Computed values

AMSET without the carriers' screening of phonons (r²SCAN's bands fitted to HSE06's, with spin-orbit coupling) gives SrZrN2 [R-3m] (temperature: 300, bands: hse06, carriers: electrons, doping: 19) an AMSET-predicted Seebeck coefficient α at room temperature for 10¹⁹ cm⁻³ electron doping of -202 μV/K, a (S²σ)_max (n-type, T = 300 K, AMSET) of 13.5 μW/(cm K²), a maximum n-type power factor along the best axis at room temperature (AMSET) of 13.9 μW/(cm K²), an n-type power factor anisotropy at room temperature (AMSET, best-axis peak over worst-axis value at the same doping) of 1.0 and a zT_max (n-type, 300 K, assumed κ_lat) of 0.38.

r2SCAN gives Ce3Cu3Sb4 [I-43d] (at 300 K) an upper cut-off frequency enclosing 50% of the integrated spectral thermal conductivity κ(ω) for 100 nm grains of 54 cm-1 and an upper cut-off frequency enclosing 90% of the integrated spectral thermal conductivity κ(ω) for 100 nm grains of 122 cm-1.

r2SCAN predicts that a PbZrO3(110) slab [I4/mcm] (top layer O, then Zr2O2, from the bulk band edges) has a surface electron affinity of 2.53 eV.

r²SCAN+SOC gives SrMn2As2 [I4/mmm] a magnetic anisotropy constant K of 0.49 MJ/m³.

r²SCAN+rVV10 predicts that Ba2CeCu2Se5 [C2/m] has an energy separation between the two highest valence bands of 0.00 eV.

HSE06 predicts that MgCu2SiSSe3 [Cm] (-0.8% biaxial strain in the (001) plane) has a maximum distance from Cu to its first-shell neighbors of 2.444 Å and an ε_⊥ (normal to the (001) plane) of 1.010 %.

PET-OMat-S (machine-learned potential) predicts that Sr2Cu6Sn [C2/m] has a G_Hill of 23.60 GPa, a VRH-averaged elastic modulus E of 62.56 GPa, a ν_VRH of 0.325, a v_L (polycrystal) of 3.733 km/s, a polycrystalline transverse sound velocity of 1.900 km/s and an elastic-constant Debye temperature T_D of 237.3 K.

r²SCAN+rVV10 with HSE06 band edges gives the MoSe2/WS2 vdW heterojunction (remark: this method failed a lab check: barrier for holes) a hole barrier from WS2 into MoSe2 of -0.224 eV.

r2SCAN predicts that PrCdGa [P-62m] has a number of electrons in occupied 4p states per Ga atom of 2.8 and a centre of gravity of the occupied Ga 4p states with respect to the Fermi energy of -1.87 eV.

r2SCAN predicts that a CsTlBa2V2O8(111) slab [P21] has an E_surf of 0.45 J m-2.

r²SCAN+SOC predicts that BaSrGaGeN [P21/m] (remark: The undoped crystal's own electrons and holes change the coefficient by 10 μV/K or more up to 10¹⁹ per cm³ at 300 K, up to 10²⁰ at 600 K and up to 10²⁰ at 900 K, and the second set's often at heavier doping and lower temperature too. Those values hang on the gap, and on giving electrons and holes the same relaxation time. r2SCAN usually makes a gap too narrow. HSE06 gives these bands a gap of 0.37 eV) has an intrinsic thermopower along the third most conductive direction at room temperature of -174 μV/K, an intrinsic thermopower along the third most conductive direction at 600 K of -176 μV/K and an intrinsic thermopower along the third most conductive direction at 900 K of -182 μV/K.

Measurements on VB2 (P6/mmm) find a volume of 7.93 Å³/atom (295 K, diffraction). LAK gives hexagonal VB2 an atomic volume of 7.9 Å³/atom.

r2SCAN gives La5Sn3 [P63/mcm] a Curie point temperature of 304 K, a T_ord (mean field) of 459 K, a Curie-Weiss temperature θ_CW of 415 K and a magnon bandwidth W of 901 meV.

r²SCAN+rVV10 gives Pt(111) deposited on ZrO2(110) (polar orthorhombic hafnia structure) (remark: this method failed a lab check: a work of adhesion's change between two substrates) a work of separation (WoS) of 1.63 J m-2, a metal–substrate work of adhesion W_a (not exceeding 2σ_metal) of 1.63 J m-2 and a Young contact angle θ_Y of 103 degrees.

r²SCAN+rVV10 gives Sr2ScInTe5 [Cmc21] an atomic volume of 32.9 Å³/atom.

HSE06 gives Al(Zn) in MgZn2O3 [Imm2] a transition level ε(0/+) measured from the VBM of 3.14 eV and a donor ionization energy (0/+) of 0.06 eV.

r²SCAN+rVV10 predicts that La2Te2S [Cmc21] (at 300 K) has a lattice thermal conductivity along the a axis within a single 100 nm grain of 1.7 W/(m K), a lattice contribution to the thermal conductivity along b within one grain of size 100 nm of 0.92 W/(m K) and a lattice thermal conductivity κ_L of an individual 100 nm crystallite along the c axis of 1.3 W/(m K).

r²SCAN+rVV10 predicts that orthorhombic SrZnO2(001)/cubic KMnF3(111) has a work of interfacial separation of 1.62 J m-2, a smallest cross-interface atomic separation of 2.01 Å and an interfacial dipole of -0.697 eV.

r²SCAN shifted to the HSE06 gap predicts that Ca3Cd3PdO8 [R-3m] has a photon energy at which the direct absorption coefficient reaches 1 μm⁻¹ of 3.79 eV, a calculated absorption edge offset above E_g of 0.69 eV, a photon energy at which the direct absorption coefficient reaches 10 μm⁻¹ of 4.43 eV, a direct optical absorption coefficient α at λ = 589 nm of 0.00 per μm and an ideal solar cell efficiency η (thickness L = 0.5 μm, direct absorption) of 0.3 %.

HSE06 gives KEu2Cd2Sb3 [Pnma] a calculated E_gap of 0.00 eV.

r2SCAN gives a ReGaGe(111) slab [P4/nmm] an E_surf of 2.01 J m-2.

Experimentally, IrAs2 (P21/c) has a density of 10.9 g/cm³ (iridarsenite, calculated from X-ray cell). HSEsol gives iridarsenite (IrAs2) a calculated minimum direct band gap of 1.70 eV, a mass per unit volume of 11.12 g cm⁻³ and a decomposition energy ΔE_d (compound minus competing phases) of -144 meV atom⁻¹.

r²SCAN with the coupling to phonons predicts that Nd3As2Se [Immm] has a linear specific heat coefficient γ_el (r2SCAN, incl. any SOC correction) of 4.65 mJ/(mol K²).

r2SCAN gives cotunnite SrF2 a Sr-site V_zz of -4.42 ×10²¹ V/m², an EFG asymmetry parameter η at the Sr site of 0.73, a Sr NQCC (absolute value) of 32.6 MHz and a highest zero-field quadrupole resonance frequency of the Sr nuclei of 5.19 MHz.